First-principles data

Compound; Symmetry; Case; experiment; Theory; Remark; Result
C4H8N2O2Se; P-1; -; -; HSE06+D3; -; cell volume per atom 9.9 Å^3/atom
AgBiSr2; Fm-3m; -; -; r2SCAN + SOC; The undoped crystal's own electrons and holes change the coefficient by 10 μV/K or more up to 10¹⁹ per cm³ at 300 K, up to 10²⁰ at 600 K and up to 10²⁰ at 900 K, and the second set's often at heavier doping and lower temperature too. Those values, of which some even have their sign reversed, hang on the gap, and on giving electrons and holes the same relaxation time. r2SCAN usually makes a gap too narrow. HSE06 gives these bands a gap of 0.04 eV; "ni at 300 K 4.3e+18 cm⁻³; ni at 600 K 2.4e+19 cm⁻³; ni at 900 K 6.6e+19 cm⁻³"
Al2MgZn3; C2/c; -; -; r²SCAN; -; "interband imaginary permittivity ε″ at 0.5 eV 215; interband imaginary permittivity ε″ at 0.75 eV 77; interband imaginary permittivity ε″ at 1 eV 40; interband imaginary permittivity ε″ at 1.25 eV 25; interband imaginary permittivity ε″ at 1.5 eV 20; interband imaginary permittivity ε″ at 2 eV 22"
CuS2Y; P2/m; -; CuS2Y (Pnma): volume = 21.06 Å³/atom (diffraction); r²SCAN; -; cell volume per atom 20.4 Å^3/atom
NbOI2; C2; -; -; r2SCAN+rVV10; -; computed Eg (nonpolar reference) 0.92 eV
BiLa3S6; R-3; temperature: 300 K; -; r2SCAN+rVV10; -; "lattice thermal conductivity along the a axis 2.7 W/(m·K); phonon thermal conductivity along b 2.7 W/(m·K); phonon thermal conductivity parallel to c 2.4 W/(m·K)"
MgSb3Zr5; P63/mcm; -; -; r²SCAN; -; density of states at the Fermi energy including spin-orbit interaction 0.48 per eV per atom
CsAsF4 (cesium tetrafluoroarsenate(III)); C2; -; -; DFT-LDA; doubtful: it relaxed to a cell whose proportions differ from the given one's by over 8%; CBM effective mass 1.90 m0
monoclinic silver orthovanadate; -; -; -; the study of doping limits (r2SCAN, against HSE06's band edges); -; n-type doping limit below the conduction band minimum 0.651 eV
trigonal PdTe2(0001)/cubic YMg(111) interface; -; -; -; r2SCAN+rVV10; -; "work of separation 2.83 J/m²; minimum distance across the interface d_min 2.80 angstrom; contact potential Vc 2.09 eV"
Hf3N6NbSc2; C2/m; -; -; r²SCAN; -; "mean Bader atomic volume of scandium 8.7 Å3; mean Bader atomic volume of hafnium 10.6 Å3; mean Bader atomic volume of niobium 12.8 Å3; mean Bader atomic volume of nitrogen 12.3 Å3"
GaSrY; I4/mmm; -; -; HSE; -; formation energy per atom -0.40 eV/atom